Calculated properties

| Compound | Space group | Case | Functional | Remark | Result | lab value |
|---|---|---|---|---|---|---|
| TaS | P-6m2 | - | r²SCAN, from the optical spectrum | - | Drude plasma frequency 6.90 eV | - |
| Sr$_6$AuAs$_2$N | P2$_1$/c | - | r²SCAN+rVV10 | - | number of 2p electrons per nitrogen atom in filled states 4.9; centre of gravity of the occupied N 2p states with respect to the Fermi energy -2.13 eV | - |
| alpha-YSF | P4/nmm | electrons | HSE06 + SOC | - | S (600 K, doping 1e+18 cm⁻³) -475 μV K⁻¹; S (600 K, doping 1e+19 cm⁻³) -280 μV K⁻¹; S (600 K, doping 1e+20 cm⁻³) -110 μV K⁻¹ | - |
| HfSn$_3$SSe$_7$ | P3m1 | under biaxial strain of -1.2% in the (0001) plane | DFT-LDA | - | average volume per atom 24 A^3/atom | - |
| Cs$_2$MnPu$_2$Se$_6$ | C2/m | - | r²SCAN+rVV10 | - | heat of formation -1.5 eV atom⁻¹ | - |
| V$_2$WRh$_9$ | P4/mmm | - | r2SCAN meta-GGA | - | resistivity–mean free path product along the worst axis 10.8 ×10⁻¹⁶ Ω m² | - |
| NaTiTa$_2$O$_6$ | Fm$\bar{3}$m | - | MACE-MPA-0 (machine-learned potential) | - | bulk modulus 194 GPa | - |
| Ba$_3$NpHf$_2$O$_9$ | P$\bar{3}$m1 | - | r2SCAN meta-GGA | - | abs(m$_{spin}$) on Np (SOC) 2.42 μ_B | - |
| SrLa$_2$Te$_3$ | P$\bar{3}$m1 | - | Eliashberg theory (on r²SCAN's linear response, with PBEsol's spin-orbit correction) | - | γ (r2SCAN, with SOC correction if any) 8.82 mJ/(mol K²); T$_c$ (anisotropic Eliashberg, r2SCAN, any SOC correction included) 0.0 K; electron-phonon coupling constant λ 0.33; superconducting transition temperature from isotropic Eliashberg theory 0.0 K; product λ⟨ω²⟩ of EPC constant and mean square phonon frequency in r2SCAN, with any SOC correction 38 meV²; Allen-Dynes logarithmic average frequency ω$_{ln}$ (r2SCAN, any SOC correction included) 9.3 meV | - |
| Zr$_3$PdPt$_2$Al$_3$ | P$\bar{6}$2m | - | r2SCAN meta-GGA | - | average volume per atom 18 A^3/atom | - |
| HfTiNi2 | R-3m | - | r2SCAN meta-GGA | - | plasma energy 2.83 eV; RMS Fermi velocity 3.10 ×10⁵ m/s; product of resistivity and mean free path 20.2 ×10⁻¹⁶ Ω m²; lowest Drude plasma frequency 2.56 eV; largest principal value of ω$_p$ 2.95 eV; resistivity–mean free path product along the best axis 18.9 ×10⁻¹⁶ Ω m² | - |
| rhombohedral AgBiSe$_2$ | R$\bar{3}$m | at a pressure of 3 GPa | r2SCAN meta-GGA | - | median photon energy hν for optical transitions 2.622 eV | - |
| NbC | P$\bar{6}$m2 | -0.8% uniaxial deformation along [0001] | DFT (PBEsol) | - | average volume per atom 11 A^3/atom | unstrained NbC (Fm-3m): volume 11.16 Å³/atom (diffraction) |
| crystalline Ti$_3$Os deposited on a-HfO$_2$, with 7 interfacial O atoms per nm² | - | - | r2SCAN meta-GGA | a learned potential made the glass | separated-electrode WF 4.723 eV; work of adhesion W$_{ad}$ for rigid separation 3.959 J/m^2 | - |
| Pd$_2$NiTe$_4$ | C2/m | iron-on-palladium substitution, 1 out of 8 | MACE-MPA-0 (machine-learned potential) | - | substitution energy 0.9 eV | - |
| perovskite ScVO$_3$ | - | j: 1.2, double counting: following, bands: r2scan, kelvin: 600 | r²SCAN+DMFT at 600 K with J = 1.2 eV | - | magnetic-ion contribution to the states at the poorer edge of the DMFT gap (0 if there is no gap or a wide band sets it) 83 % | - |
| YNi$_4$Ge$_2$ | Pnma | - | r2SCAN meta-GGA | - | heat of formation -0.4 eV atom⁻¹ | - |
| Ba$_2$FeO$_5$ | I4mm | ↑↑↓ | DFT-LDA | - | total magnetic moment per atom 0.1 Bohr magnetons per atom | - |
| Li$_6$OsN$_4$ | P4$_2$/nmc | - | PBEsol+DMFT at 600 K | - | magnetic-ion contribution to the states at the poorer edge of the DMFT gap (0 if there is no gap or a wide band sets it) 0.00 % | - |
| CdIn$_2$GeSbAs$_3$ | Cm | +0.75% uniaxial deformation along [010] | B3LYP+SOC | - | average volume per atom 30 A^3/atom | - |
| Cs2PtH4 | P42/mnm | (100) surface, 9.1 Å film | HSE06 hybrid DFT | - | surface electron affinity (EA) 1.0 eV | - |
| Pnna BiNbO4(010) on P-4m2 Si3Ge(112) [diamond structure (110)] | - | - | r²SCAN+rVV10 with HSE06 band edges | - | ΔE$_v$ (film relative to the substrate) -3.34 eV | - |
| LiMgGaO$_3$ | Imm2 | - | DFT-LDA | - | computed band gap 3.4 eV | - |
| LaYSiSe | R3m | on the lattice of LaYGeSe | DFT (PBEsol) | doubtful | bulk resistivity at room temperature 52 μΩ-cm | - |
| antiperovskite Ce3AlN | Pm-3m | - | r²SCAN, at 300 K with vibrations | - | V(300 K) from r2SCAN with phonon contributions 24.23 A^3/atom | - |
| MgCdZnS3 | P63mc | (10-10) surface, 3.4 Å film | EV93 | - | surface electron affinity (EA) 3.1 eV | - |
| AgCuRuO$_4$ | Imma | - | r2SCAN meta-GGA | - | C$_{44}$ 49.0 GPa; C$_{66}$ 10.7 GPa | - |
| K2TlCeSe4 | P2/m | - | r²SCAN+rVV10 | - | total magnetic moment per atom 0.1 Bohr magnetons per atom | - |
| AgAu$_5$Si | P4/mmm | - | r2SCAN meta-GGA | - | number of 4d electrons per silver atom in filled states 9.9; centre of gravity of the occupied Ag 4d states with respect to the Fermi energy -4.46 eV; number of 5d electrons per gold atom in filled states 9.7; centre of gravity of the occupied Au 5d states with respect to the Fermi energy -4.79 eV; number of 3p electrons per silicon atom in filled states 3.1; centre of gravity of the occupied Si 3p states with respect to the Fermi energy -4.93 eV | - |
| LaCu$_2$Ge$_2$ | I4/mmm | - | r2SCAN meta-GGA | - | modulus of rigidity 56.6 GPa; tensile modulus 143 GPa; Poisson coefficient 0.27; mass density 7.55 g/cc; bulk modulus 102 GPa; universal elastic anisotropy index 0.24 | - |
| zincite (ZnO) | - | complex of an aluminum-on-zinc substitution and an indium-on-zinc substitution | HSE06 hybrid DFT | - | binding energy of the complex for Fermi level at the valence band maximum (energy released on pairing) -0.48 eV; binding energy of the complex for Fermi level in the middle of the gap (energy released on pairing) -0.48 eV; binding energy of the complex for Fermi level at the conduction band minimum (energy released on pairing) -0.48 eV; binding energy of the complex for neutral pair from neutral constituents (energy released on pairing) -0.48 eV | - |
| Sn$_2$Te$_5$ | C2/m | - | BEEF-vdW | - | computed band gap 0.4 eV | - |